DFT results

Compound  Space group  Case  Method  Néel point from a fit to magnetic orders with the HSE06 hybrid functional [K]  measured
Sr3Fe2O5Br2  I4/mmm  transition: Néel  HSE06 fit to orders, Monte Carlo  442  Néel temperature 540 K (roughly, from the magnetic susceptibility, on a polycrystal)